Simulation summary

Calculations on ordered Ga₀.₂₅Al₀.₇₅As (P3m1) with mBJ yield a direction-averaged hole mass m_h (harmonic mean) of 0.305 m0.

With GGA-PBEsol, we obtain for antifluorite sodium monoxide (under uniaxial strain of -2% in the [001] direction) a frequency of the lowest Γ-point optical mode (negative values denote imaginary frequencies) of 238.1 1/cm, an orientation-averaged phonon thermal conductivity at room temperature of 8.701 W m⁻¹ K⁻¹, a lattice thermal conductivity κ_⊥ (normal to c) at room temperature of 8.946 W m⁻¹ K⁻¹, a c-axis component of the lattice thermal conductivity tensor at room temperature of 8.211 W m⁻¹ K⁻¹ and a direction-averaged lattice contribution to the thermal conductivity at room temperature with every element isotopically pure of 8.702 W m⁻¹ K⁻¹.

Calculations on O3-type sodium cobalt oxide(112̄0) (slab thickness = 5.8 Å) with GGA-PBE yield a surface ionization potential (IP) of 3.18 eV.

Calculations on Bi2Sb2SeTe5 (Cm) with GGA-PBEsol (remark: doubtful: the gap is so narrow that the bands may be crossed or inverted) yield a calculated bandgap energy of 0.12 eV.

Calculations on Rb2UO4 (I4/mmm) with r2SCAN+rVV10 yield a magnetization M of 0.00 Bohr magnetons per atom.

Calculations on ZnHgSeTe (R3m) with GGA-PBEsol yield a modulus of rigidity (Hill average) of 17.06 GPa, a modulus of elasticity (Hill average) of 45.79 GPa, an elastic stiffness coefficient c11 of 70.67 GPa, an elastic stiffness coefficient c12 of 34.48 GPa, an elastic stiffness coefficient c13 of 34.66 GPa and an elastic stiffness coefficient c33 of 88.85 GPa.

Calculations on Lu2In2AlGaN6 (Pm) with PW91 yield a direction-averaged hole mass m_h (harmonic mean) of 0.671 m0.

With GGA-PBE, we obtain for ordered Mg₀.₅Zn₀.₅F₂ (I4̄m2) a ρ of 3.50 g cm⁻³, an energy relative to competing phases of 24 meV per atom and a cohesive energy of the solid of 4.09 eV per atom.

With r²SCAN, we obtain for cubic boron monoarsenide (F4̄3m) (under uniaxial strain of +1.6% in the [001] direction) a volume per atom of 13.8 A^3/atom. When unstrained BAs (F-43m) is measured, the volume is 13.63 Å³/atom (diffraction).

With r2SCAN, for the best-conducting or the mean polarisation, we obtain for Nb₂VSiC (Cmcm) a first plasmon energy E_p (best-conducting or mean polarisation) of 21.30 eV.

Calculations on Cr2O3Cl3 (Cc) with r2SCAN+rVV10 yield a max. atomic moment of 2.29 μB, a J_s of 0.00 T and an E(lowest non-FM order) − E(FM) of -6 meV per magnetic atom.

Calculations on NaLaTi2O6 (P4/mmm) with r²SCAN yield a calculated bandgap energy of 2.43 eV.